YScCuAg (space group P4mm) by DFT-r2SCAN => Bader volume averaged over Y sites 17.0 Å3, Bader volume averaged over Sc sites 11.9 Å3, Bader volume averaged over Cu sites 24.2 Å3, Bader volume averaged over Ag sites 27.9 Å3
monoclinic La3CoAg (space group C2/m, monoclinic) by DFT-r2SCAN => ħω_p 2.07 eV, RMS Fermi velocity 2.54 ×10⁵ m/s, ρ_0λ product 31.6 ×10⁻¹⁶ Ω m², lowest Drude plasma frequency 1.82 eV, highest plasma frequency ω_p in any direction 2.39 eV, ρλ product along the best axis 26.3 ×10⁻¹⁶ Ω m²
defect chalcopyrite zinc gallium selenide (space group I-4, tetragonal) by DFT-r2SCAN => single-axis rms displacement u_rms (Zn, 298 K) 0.112 Å, single-axis rms displacement u_rms (Ga, 298 K) 0.100 Å, single-axis rms displacement u_rms (Se, 298 K) 0.098 Å
monoclinic C16H6S6 (space group C2/c, monoclinic), at 0.5 GPa by HSE06+D3(BJ) => cell volume per atom 12 Å3/atom; vs measured: C16H6S6 (C2/c) at ambient pressure: volume = 12.73 Å³/atom (160 K, diffraction)
tetragonal Nb2Co4AlGa (space group P4/mmm, tetragonal), superlattice with a 1 + 1 repeat by DFT-PBEsol => cell volume per atom 13 Å3/atom
monoclinic CdHgZn2Te4 (space group Pm, monoclinic), +2.4% isotropic strain within the (001) plane by DFT-HSE06 => computed electronic band gap 1.0 eV
orthorhombic Ti2Co2In (space group Cmmm, orthorhombic) by DFT-r2SCAN => ρ × λ (worst axis) 48.0 ×10⁻¹⁶ Ω m²
cubic Cs2PbCl6 (110)/cubic InP (110) heterostructure by r2SCAN+rVV10 with HSE06 band edges => E_v(film) - E_v(substrate) -2.18 eV, E_c(film) - E_c(substrate) -1.14 eV
triclinic Rb3In(IO3)6 (space group P-1, triclinic) by DFT-r2SCAN => ε_∞ 3.46, ε_0 − ε_∞ 5.05, RI 1.86, birefringence δ 0.086, reflectance in the transparent region below the gap 0.090, electronic dipole polarizability 52.7 Å³ per formula unit
tetragonal LiFeAs (lithium iron arsenide) (space group P4/nmm, tetragonal) by DFT-r2SCAN => partial DOS of Fe 3d states at E_F per eV and Fe atom 0.14, partial DOS of As 4s states at E_F per eV and As atom 0.003, partial DOS of As 4p states at E_F per eV and As atom 0.051
CsV3[BP2O8(OH)2]2·2H2O (space group C2/m) by r2SCAN+U => energy separation between the spin-up and spin-down valence band maxima 1.92 eV, width of the fully spin-polarized energy window above the CBM 1.28 eV
TiCl4 (space group P21/c) by r2SCAN+rVV10 => Bader volume averaged over Ti sites 9.6 Å3, Bader volume averaged over Cl sites 33.4 Å3
orthorhombic LaYTe3 (space group Cmcm, orthorhombic), substitutional iodine impurity at the tellurium site (I_Te), 4c position, (x, y, z) = (0, 0.91, 0.25) by r2SCAN+rVV10 with HSE06 band edges => charge-state transition level (+1/0) referenced to the VBM 0.55 eV, charge-state transition level (+1/0) under the CBM 0.02 eV
rhombohedral GaSnCl3 (space group R-3, rhombohedral) by r2SCAN+rVV10 shifted to the HSE06 gap => ordinary refractive index at 589 nm 2.21, refractive index at 589 nm for light polarized along c 2.28
trigonal CaPdUO6 (space group P-31c, trigonal) by DFT-r2SCAN => computed electronic band gap 1.8 eV
rhombohedral Ba3Y4O9 (space group R32, rhombohedral), (10-11) face, O termination above O and Ba by DFT-r2SCAN => Δz of surface O (positive away from the slab center) -0.39 Å
monoclinic Pm2GeO5 (space group P21/c, monoclinic) by DFT-r2SCAN => calculated density 6.46 g cm⁻³, E_hull (compound itself excluded from the hull) -15 meV/atom
orthorhombic BaLaNiS3 (space group Cmcm, orthorhombic) by DFT-HSE06 => magnitude of the largest Ni magnetic moment within atomic spheres 0.92 Bohr magnetons
wurtzstannite copper zinc silicon selenide, zinc-on-silicon antisite (Zn_Si), Δμ at the growth limit of lowest defect ΔH_f by r2SCAN with HSE06 band edges (remark: further charges may be stable) => charge-state 0 formation energy (E_F at the VB maximum) 2.07 eV, charge-state -1 formation energy (E_F at the VB maximum) 2.16 eV, charge-state -2 formation energy (E_F at the VB maximum) 2.57 eV
orthorhombic La2BiInO7 (space group Imma, orthorhombic) by DFT-r2SCAN => n(Bi 6p) per atom summed over filled states 1.1, Bi 6p-band center vs. VBM (occupied states) -4.30 eV, n(In 5s) per atom summed over filled states 0.6, In 5s-band center vs. VBM (occupied states) -4.54 eV, n(In 5p) per atom summed over filled states 0.7, In 5p-band center vs. VBM (occupied states) -2.90 eV
tetragonal Ba2Pd4AgBi3 (space group P-4m2, tetragonal) by r2SCAN+rVV10 => partial DOS of Ba 5d states at E_F per eV and Ba atom 0.46, partial DOS of Pd 4d states at E_F per eV and Pd atom 0.33, partial DOS of Ag 4d states at E_F per eV and Ag atom 0.046, partial DOS of Bi 6s states at E_F per eV and Bi atom 0.030, partial DOS of Bi 6p states at E_F per eV and Bi atom 0.63
triclinic CuPO3F (copper monofluorophosphate) (space group P-1, triclinic) by DFT-r2SCAN => Bader volume averaged over Cu sites 10.8 Å3, Bader volume averaged over P sites 2.8 Å3, Bader volume averaged over O sites 14.5 Å3, Bader volume averaged over F sites 16.6 Å3
NaNO2 (space group Imm2) by DFT-r2SCAN => mean on-site force constant Φ_ii of Na 46 N/m, mean on-site force constant Φ_ii of N 604 N/m, mean on-site force constant Φ_ii of O 348 N/m
ZnIrSbO6 (space group P42nm) by DFT-r2SCAN => energy above the ground-state hull 34 meV/atom, crystal binding energy relative to isolated atoms 4.41 eV atom⁻¹, calculated density 7.94 g cm⁻³, heat of formation with spin-orbit effects included -1.284 eV atom⁻¹